We ran r2SCAN+rVV10 on C30H30Gd2N2O16 (P-1, triclinic) and found that its energy above hull is 147 meV/atom, its cohesive energy is 5.22 eV/atom and its density is 2.08 g/cm³.

When N on O's site next to S on O's site in β-Ga2O3 (C2/m) is calculated with DFT-HSE06 (remark: shallow levels aren't counted), the lowest stable charge is -1 e.

We ran DFT-r2SCAN on Ta4Ir (I4/m, tetragonal) and found that its formation energy is -0.34 eV per atom.

When VO(SO4)·3H2O (P2_1/c, monoclinic) is calculated with r2SCAN+U+rVV10, the volume is 9.4 Å³ per atom. Experiment gives it a volume of 9.90 Å³/atom (diffraction).